Simulation summary

## Sr10CoFe4Mo5O30 (space group P-1)
r2SCAN+U results
mean atomic volume: 12.5 Å3/atom

## Sc2Zn7 (space group Cmcm)
r²SCAN results
mean atomic volume: 15.7 Å3/atom

## Cd6SnSiNF (space group F-43m)
r2SCAN+SOC results
mean atomic volume: 20.1 Å3/atom

## ramsdellite TiO2 (space group Pnma)
r²SCAN results
mean atomic volume: 11.3 Å3/atom
observed: volume 11.43 Å³/atom (diffraction)

## Fe6Cu2Al (space group R-3)
r²SCAN results
mean atomic volume: 11.8 Å3/atom

## LaHg2Cd (space group Fm-3m)
GGA-PBEsol results
mean atomic volume: 24.3 Å3/atom

## MgTe (space group R3m)
r2SCAN+rVV10 results
mean atomic volume: 28.8 Å3/atom
observed: MgTe (P63mc): volume 32.42 Å³/atom (diffraction)

## 3R-MoTe2 (space group R3m), -1.5% biaxial strain in the (0001) plane
r2SCAN+rVV10 results
mean atomic volume: 25.4 Å3/atom
observed: unstrained MoTe2 (P63/mmc): volume 24.96 Å³/atom (diffraction)